| compound | space group | case | theory | result | lab value |
|---|---|---|---|---|---|
| InSc2Al4N7 | R3m | on the lattice of InGa2Al4N7 | HSE06 | computed minimum direct band gap 2.981 eV | - |
| orthorhombic sulfurous anhydride (SO<sub>2</sub>) | No. 41 | +1.6% uniaxial strain along [100] | B1WC | computed minimum direct band gap 5.010 eV; median energy of optical transitions 11.22 eV | - |
| C6H10N22O4 | P-1 | - | r²SCAN+D3(BJ) | computed minimum direct band gap 3.082 eV | - |
| full-Heusler AuBa<sub>2</sub>Sb | - | - | M06-HF | computed minimum direct band gap 5.431 eV | - |
| α-perfluoromethane | - | at 6 GPa | r²SCAN+D3(BJ) | computed minimum direct band gap 11.38 eV | - |
| monoclinic Li<sub>2</sub>SSnTe<sub>3</sub>Zn | No. 8 | - | HISS | computed minimum direct band gap 1.605 eV | - |
| tetragonal GeSi<sub>11</sub> | No. 115 | - | TPSS | computed minimum direct band gap 0.696 eV | - |
| monoclinic Pb<sub>6</sub>CdSnSe<sub>8</sub> (lead cadmium tin selenide) | No. 10 | -0.5% uniaxial strain along [100] | r2SCAN | computed minimum direct band gap 0.349 eV | - |
| Ag2CdSiS3Te | Cm | +2.4% biaxial strain in the (001) plane, other dimensions held | PBEsol | computed minimum direct band gap 0.549 eV | - |
| tetragonal As<sub>2</sub>BrIZn<sub>4</sub> | No. 82 | +1.6% biaxial strain in the (100) plane | DD-r²SCANH | computed minimum direct band gap 2.504 eV | - |
| rhombohedral AlAs<sub>5</sub>BGa<sub>3</sub> | No. 160 | - | HISS | computed minimum direct band gap 1.048 eV | - |
| orthorhombic Be<sub>4</sub>CdS<sub>2</sub>Se<sub>3</sub> | No. 44 | - | r2SCAN | computed minimum direct band gap 2.697 eV | - |
| tetragonal HgSb<sub>2</sub> (mercury antimonide) | No. 141 | (110) surface plane, 4.1 Å film | HSE06 | computed minimum direct band gap 1.144 eV | - |
| monoclinic C<sub>6</sub>H<sub>9</sub>NO<sub>4</sub>S | No. 14 | - | rVV10 | computed minimum direct band gap 3.662 eV | - |
| h-BN | P63/mmc | +3.6% uniaxial strain along [1-100] | B3PW91 | computed minimum direct band gap 6.132 eV | BN (hexagonal (layered), P63/mmc): smallest direct gap = 6.42 eV (film, 300 K, photocurrent excitation spectroscopy) |
| alpha-dimagnesium tricarbide | - | +6.75% shear strain between [001] and [010] | PBEsol | computed minimum direct band gap 2.612 eV | - |